When VCrSi4 in #123 is calculated with r²SCAN, the density ρ is 4.94 g cm⁻³, the energy above the convex hull of competing phases is 42 meV/atom, the cohesion energy is 4.80 eV per atom and the density of states at the Fermi level is 0.32 per eV per atom.
When demicheleite-(I) (BiSI) in #62 is calculated with G0W0 with spin-orbit coupling, the calculated band gap is 1.90 eV. In experiments on BiSI (Pnma), the band gap is 1.5 eV (powder, room-temperature diffuse reflectance).